Calculated properties

According to r²SCAN, LaNi2P2 (I4/mmm) has an E_above_hull of 14 meV/atom, a cohesive energy per atom of 5.06 eV/atom, a density of states at the Fermi energy of 0.61 per eV per atom, an unrenormalised electronic heat capacity coefficient of 7.20 mJ/(mol K²) and a crystallographic density Dx of 6.59 g/cm3. Measurements on it find a Sommerfeld coefficient of 7.4 mJ/(mol K²) (at low temperatures, from the heat capacity, on a polycrystal).
According to r²SCAN, Cu2Au3Zn4 (Immm, No. 71) has an E_above_hull of 95 meV/atom, a cohesive energy per atom of 2.75 eV/atom, a density of states at the Fermi energy of 0.33 per eV per atom, an unrenormalised electronic heat capacity coefficient of 6.93 mJ/(mol K²), a crystallographic density Dx of 12.11 g/cm3 and a formation energy per atom including spin-orbit coupling of -0.100 eV/atom.
At the r²SCAN level, Rb2LiVO4 (Cmc21) shows a vibrational contribution to the entropy at 50 K of 31.2 J/(mol K), a vibrational contribution to the entropy at 100 K of 80.0 J/(mol K), a vibrational contribution to the entropy at 200 K of 157.6 J/(mol K), a vibrational contribution to the entropy at 298 K of 215.2 J/(mol K), a vibrational contribution to the entropy at 600 K of 335.2 J/(mol K) and a vibrational contribution to the entropy at 1000 K of 432.0 J/(mol K).
According to r²SCAN, Mo3Al2Si4 (C2, No. 5) has an E_above_hull of 2 meV/atom, a cohesive energy per atom of 5.19 eV/atom, a density of states at the Fermi energy of 0.49 per eV per atom, an unrenormalised electronic heat capacity coefficient of 10.44 mJ/(mol K²) and a crystallographic density Dx of 6.04 g/cm3.
At the PBEsol+DMFT level, the Zr2MoSi6 (001) surface (C222, No. 21) (13.4 Å film) shows a Sommerfeld coefficient γ of 7.092 mJ/(mol K²).
At the r²SCAN level, Fe4Ni7Rh (P-1, No. 2) shows an E_above_hull of 65 meV/atom, a cohesive energy per atom of 4.81 eV/atom, a density of states at the Fermi energy of 0.66 per eV per atom, an unrenormalised electronic heat capacity coefficient of 18.8 mJ/(mol K²) and a crystallographic density Dx of 8.99 g/cm3.
At the r2SCAN+rVV10 level, Cu(OH)F (P2_1/c, No. 14) shows an isochoric heat capacity CV at T = 50 K of 10.4 J/(mol K), an isochoric heat capacity CV at T = 100 K of 28.4 J/(mol K), an isochoric heat capacity CV at T = 200 K of 52.0 J/(mol K), an isochoric heat capacity CV at T = 298 K of 64.8 J/(mol K), an isochoric heat capacity CV at T = 600 K of 81.6 J/(mol K) and an isochoric heat capacity CV at T = 1000 K of 89.2 J/(mol K).
According to PBEsol+DMFT, Ca2Co5Ge4 (C2/m, No. 12) has a Sommerfeld coefficient γ of 23.36 mJ/(mol K²).